Simulation summary

We ran r2SCAN meta-GGA on BiLaO2S [P21/m, no. 11] and found that its mean atomic volume is 20 Å³ per atom.

We ran WC on Zn3Mg3S4Te2 [P3m1, no. 156] and found that its mean atomic volume is 24 Å³ per atom.

We ran r2SCAN+rVV10 on Cs2Cu2ThSe4 [C2/m] and found that its mean atomic volume is 28 Å³ per atom.

We ran DFT (PBEsol) on Pb4SSeTe2 [Imma, no. 74] (46% unlike-species pairs, Imma ordering) and found that its mean atomic volume is 30 Å³ per atom.

When Rh2HgGa [P42/mmc] is calculated with r2SCAN meta-GGA, the mean atomic volume is 15 Å³ per atom.

We ran r2SCAN meta-GGA on Zr6CS3 [P21/c, no. 14] and found that its mean atomic volume is 18 Å³ per atom.

We ran DFT (PBEsol) on Al5N2P2Sb [R3m, no. 160] (+0.75% [11-20] uniaxial strain) and found that its mean atomic volume is 17 Å³ per atom.

When Cd2AsCl2 [P21/c, no. 14] is calculated with r2SCAN+rVV10, the mean atomic volume is 25 Å³ per atom. In experiments on it, the volume is 25.63 Å³/atom (diffraction).

When CrAlCl6 [C2, no. 5] is calculated with r2SCAN meta-GGA, the mean atomic volume is 23 Å³ per atom.

When PbCaSrBaSe4 [P2/m, no. 10] is calculated with DFT (PBEsol), the mean atomic volume is 30 Å³ per atom.

When carbon diselenide [Pnma, no. 62] is calculated with r2SCAN+D3(BJ), the mean atomic volume is 29 Å³ per atom.

We ran DFT (PBEsol) on ordered CdS0.8Se0.2 [R3m, no. 160] (pressurized to 2 GPa) and found that its mean atomic volume is 25 Å³ per atom.

We ran SevenNet-l3i5+D3(BJ) (machine-learned potential) on Au5FCl4 [I4/mmm, no. 139] and found that its mean atomic volume is 26 Å³ per atom.

When C10H16N4Se3 [P21, no. 4] is calculated with r2SCAN+rVV10, the mean atomic volume is 10 Å³ per atom.

When IrNiSn4 [P4/mmm] is calculated with DFT (PBEsol), the mean atomic volume is 21 Å³ per atom.

When MgAuY2 [Fm-3m, no. 225] (+1% equibiaxial strain in (111)) is calculated with PET-OMat-S (machine-learned potential), the mean atomic volume is 25 Å³ per atom.